Computed values

At the DFT-r2SCAN level, the zirconium vanadium germanide ZrVGe2 in P4/mmm (remark: doubtful; without LO-TO splitting) shows a highest phonon wavenumber at q = 0 (without LO–TO splitting) of 299 cm⁻¹. According to PET-OMat-S (machine-learned potential), the La-Al-Ga compound LaAl2Ga2 in P-3m1 (remark: without LO-TO splitting) has a highest phonon wavenumber at q = 0 (without LO–TO splitting) of 260 cm⁻¹. According to PET-OMAD-S (machine-learned potential), A15 V3Sb (remark: without LO-TO splitting) has a highest phonon wavenumber at q = 0 (without LO–TO splitting) of 276 cm⁻¹. At the MACE-MPA-0 (machine-learned potential) level, the Co-Cu-Al compound CoCuAl3 in P3m1 (remark: without LO-TO splitting) shows a highest phonon wavenumber at q = 0 (without LO–TO splitting) of 359 cm⁻¹. At the r2SCAN+rVV10 level, the scandium tin fluoride ScSn3F9 in R-3 (remark: without LO-TO splitting) shows a highest phonon wavenumber at q = 0 (without LO–TO splitting) of 567 cm⁻¹. At the DFT-PBEsol level, the Ni-Ag-Al compound NiAgAl in I4mm (remark: without LO-TO splitting) shows a highest phonon wavenumber at q = 0 (without LO–TO splitting) of 299 cm⁻¹. According to DFT-PBEsol, Ga2AlNAs2 in I-4m2 (+1% biaxial strain in the (001) plane) (remark: without LO-TO splitting) has a highest phonon wavenumber at q = 0 (without LO–TO splitting) of 446 cm⁻¹. At the DFT-PBEsol level, L21 NbRu2Al (at 3 GPa) (remark: without LO-TO splitting) shows a highest phonon wavenumber at q = 0 (without LO–TO splitting) of 315 cm⁻¹. According to DFT-PBEsol, delafossite CuAlO2 in R-3m (remark: without LO-TO splitting) has a highest phonon wavenumber at q = 0 (without LO–TO splitting) of 753 cm⁻¹. Experiment gives it a highest zone-centre phonon of 767.2 cm⁻¹ (rhombohedral delafossite, Raman spectroscopy). At the DFT-PBEsol level, Föppl-structure lithium peroxide (+3% biaxial strain in the (11-20) plane) (remark: without LO-TO splitting) shows a highest phonon wavenumber at q = 0 (without LO–TO splitting) of 816 cm⁻¹. In the lab, unstrained LiO (P63/mmc) shows a highest zone-centre phonon of 790 cm⁻¹ (powder, Raman). According to PET-OMAD-S (machine-learned potential), the platinum hydride PtH4 in I4_1md (+2% biaxial strain in the (001) plane) (remark: without LO-TO splitting) has a highest phonon wavenumber at q = 0 (without LO–TO splitting) of 2240 cm⁻¹. At the DFT-HSE06 level, KBeAs in Cmcm (remark: without LO-TO splitting) shows a highest phonon wavenumber at q = 0 (without LO–TO splitting) of 665 cm⁻¹. At the DFT-PBE level, the strontium palladium arsenide SrPd2As2 in I4/mmm (at 4 GPa) (remark: without LO-TO splitting) shows a highest phonon wavenumber at q = 0 (without LO–TO splitting) of 223 cm⁻¹. At the DFT-PBEsol level, RbBe2BO3F2 in R32 (on the lattice of CsBe2BO3F2) (remark: without LO-TO splitting) shows a highest phonon wavenumber at q = 0 (without LO–TO splitting) of 1277 cm⁻¹. At the DFT-PBEsol level, rock-salt SnTe in Fm-3m (remark: without LO-TO splitting) shows a highest phonon wavenumber at q = 0 (without LO–TO splitting) of 36 cm⁻¹. Measurements on it find a zone-centre TO phonon of 3.2 meV (rock salt, 4 K). According to PET-OMAD-S (machine-learned potential), the sodium bismuth selenide NaBiSe2 in R-3m (remark: without LO-TO splitting) has a highest phonon wavenumber at q = 0 (without LO–TO splitting) of 164 cm⁻¹.